Calculated properties

Task: estimate the r2SCAN meta-GGA result for SrCaYRuO6 in Pc.
Answer: C_V,m at 50 K 31 J/(mol K), C_V,m at 100 K 89 J/(mol K), C_V,m at 200 K 165 J/(mol K), C_V,m at 298 K 201 J/(mol K), C_V,m at 600 K 235 J/(mol K) and C_V,m at 1000 K 244 J/(mol K)

Task: estimate the r2SCAN+rVV10 result for melt-quenched amorphous boron-nitrogen-hydrogen (57 at.% B, 31 at.% N and 12 at.% H, 2.640 g/cc) (remark: a learned potential made the glass).
Answer: lattice vibrational entropy at 300 K 0.672 k_B per atom and zero point energy E_ZP 159 meV per atom

Task: estimate the PBEsol+DMFT result for HfScRu in Pmmm.
Answer: electronic specific heat coefficient C_el/T 5.205 mJ/(mol K²)

Q: What does r2SCAN+rVV10 give for K2Cd2OSe2 in C2/m?
A: The C_V,m at 50 K is 74.2 J/(mol K), the C_V,m at 100 K is 128.8 J/(mol K), the C_V,m at 200 K is 157.5 J/(mol K), the C_V,m at 298 K is 165.2 J/(mol K), the C_V,m at 600 K is 172.2 J/(mol K) and the C_V,m at 1000 K is 173.6 J/(mol K).

Task: estimate the r2SCAN, quasi-harmonic to first order, at constant pressure, with the electrons' part, if any result for chalcopyrite ZnGeP2 in I-42d.
Answer: r2SCAN-calculated heat capacity Cp at 300 K 88.0 J/(mol K)
When ZnGeP2 (I-42d) is measured, the heat capacity is 92.8 J/(mol K) (single crystal).

Task: estimate the r2SCAN meta-GGA result for NbNi14Si in P4/mmm.
Answer: ΔE_hull 57 meV per atom, cohesive energy (E_coh) 4.89 eV atom⁻¹, DOS at the Fermi level 1.10 per eV per atom, Sommerfeld constant without mass enhancement 41.4 mJ/(mol K²) and crystallographic density D_x 8.97 g/cm³

Task: estimate the r2SCAN meta-GGA result for ScRu3Ga2 in P-3m1.
Answer: ΔE_hull 0.0 meV per atom, cohesive energy (E_coh) 5.25 eV atom⁻¹, DOS at the Fermi level 0.69 per eV per atom, Sommerfeld constant without mass enhancement 9.84 mJ/(mol K²) and crystallographic density D_x 9.41 g/cm³

Task: estimate the r2SCAN meta-GGA result for a-Co0.63Fe0.19B0.18 (remark: a learned potential made the glass).
Answer: lattice vibrational entropy at 300 K 3.04 k_B per atom and zero point energy E_ZP 47.8 meV per atom

Q: What does PBEsol+DMFT give for LaNi2Ge2 in I4/mmm?
A: The electronic specific heat coefficient C_el/T is 10.195 mJ/(mol K²).
Experiment gives it a Sommerfeld coefficient of 12.4 mJ/(mol K²) (from 2.93 to 6.41 K, from the heat capacity, on a polycrystal).

Q: What does r2SCAN meta-GGA give for AgCuPO4 in I-4?
A: The phonon entropy at 50 K is 18.2 J/(mol K), the phonon entropy at 100 K is 52.5 J/(mol K), the phonon entropy at 200 K is 109.9 J/(mol K), the phonon entropy at 298 K is 155.4 J/(mol K), the phonon entropy at 600 K is 254.8 J/(mol K) and the phonon entropy at 1000 K is 338.1 J/(mol K).

Q: What does PBEsol+DMFT at 600 K with a fixed double counting give for TmCoSi2 in Cmcm (remark: 4f levels left out)?
A: The magnetic-ion contribution to the states at the poorer edge of the DMFT gap (0 if there is no gap or a wide band sets it) is 0.00 % and the electronic heat capacity coefficient by DMFT is 4.84 mJ/(mol K²).

Q: What does r2SCAN meta-GGA give for B2AsP in P-4m2?
A: The orientation-averaged linear thermal expansion coefficient α_L(300 K) is 3.512 ppm/K, the thermodynamic Grüneisen parameter γ_th at 300 K is 0.794, the heat capacity C_p at 300 K is 63.32 J/(mol K) and the entropy S at T = 298.15 K is 49.44 J/(mol K).

Q: What does r2SCAN meta-GGA give for ordered Hf0.5Zr0.5Pd in Pmc21?
A: The ΔE_hull is 16 meV per atom, the cohesive energy (E_coh) is 5.73 eV atom⁻¹, the DOS at the Fermi level is 0.73 per eV per atom, the Sommerfeld constant without mass enhancement is 3.42 mJ/(mol K²), the crystallographic density D_x is 10.69 g/cm³ and the heat of formation with spin-orbit effects included is -0.667 eV atom⁻¹.

Task: estimate the r2SCAN meta-GGA result for MoCr2Pd9 in P4/mmm.
Answer: ΔE_hull 22 meV per atom, cohesive energy (E_coh) 4.24 eV atom⁻¹, DOS at the Fermi level 0.99 per eV per atom, Sommerfeld constant without mass enhancement 28.1 mJ/(mol K²) and crystallographic density D_x 10.78 g/cm³

Task: estimate the r2SCAN, harmonic result for Rh2TlAl in P4/mmm.
Answer: upper edge divided by lower edge of the lowest-frequency gap in the r2SCAN phonon spectrum (set to 1 without a gap) 1.36, DFT-r2SCAN zero point energy 30.5 meV per atom and S_vib(298 K, r2SCAN) 140.4 J/(mol K)

Task: estimate the r2SCAN+rVV10 result for Ta2CTeS in P3m1.
Answer: ΔE_hull 0.0 meV per atom, cohesive energy (E_coh) 6.82 eV atom⁻¹, DOS at the Fermi level 0.20 per eV per atom, Sommerfeld constant without mass enhancement 2.40 mJ/(mol K²), crystallographic density D_x 10.05 g/cm³ and heat of formation with spin-orbit effects included -0.822 eV atom⁻¹

Q: What does r2SCAN meta-GGA give for Zr6FeNi in Amm2?
A: The ΔE_hull is 46 meV per atom, the cohesive energy (E_coh) is 5.54 eV atom⁻¹, the DOS at the Fermi level is 1.02 per eV per atom, the Sommerfeld constant without mass enhancement is 19.36 mJ/(mol K²) and the crystallographic density D_x is 6.84 g/cm³.

Task: estimate the r2SCAN meta-GGA result for Y5Rh4Cu in P4/mmm.
Answer: ΔE_hull 12 meV per atom, cohesive energy (E_coh) 5.37 eV atom⁻¹, DOS at the Fermi level 0.49 per eV per atom, Sommerfeld constant without mass enhancement 11.6 mJ/(mol K²) and crystallographic density D_x 7.58 g/cm³

Task: estimate the r2SCAN, quasi-harmonic to first order, at constant pressure, with the electrons' part, if any result for 3R-CuGaO2.
Answer: r2SCAN-calculated heat capacity Cp at 300 K 77.6 J/(mol K)

Task: estimate the PBEsol+DMFT result for Ti2CN in I41/amd.
Answer: electronic specific heat coefficient C_el/T 3.184 mJ/(mol K²)

Q: What does r2SCAN meta-GGA give for La3Pd2Sn3 in Cmcm?
A: The ΔE_hull is 9 meV per atom, the cohesive energy (E_coh) is 4.68 eV atom⁻¹, the DOS at the Fermi level is 0.39 per eV per atom, the Sommerfeld constant without mass enhancement is 7.28 mJ/(mol K²), the crystallographic density D_x is 7.69 g/cm³ and the heat of formation with spin-orbit effects included is -0.961 eV atom⁻¹.

Task: estimate the r2SCAN meta-GGA result for Ho5Tl3 in P63/mcm (remark: 4f levels left out).
Answer: DOS at the Fermi level 1.03 per eV per atom, Sommerfeld constant without mass enhancement 19.36 mJ/(mol K²), crystallographic density D_x 10.52 g/cm³ and heat of formation with spin-orbit effects included -0.483 eV atom⁻¹

Task: estimate the a learned potential, harmonic, at constant volume, without any electrons' part, on a structure that the potential relaxed and DFT didn't result for NaBaO3 in C2/m.
Answer: harmonic phonon heat capacity at 298 K calculated with a machine-learned potential 106.5 J/(mol K)

Q: What does PBEsol+DMFT give for MgNbFeCo in P4/mmm (periodic 2/2 multilayer)?
A: The electronic specific heat coefficient C_el/T is 5.576 mJ/(mol K²).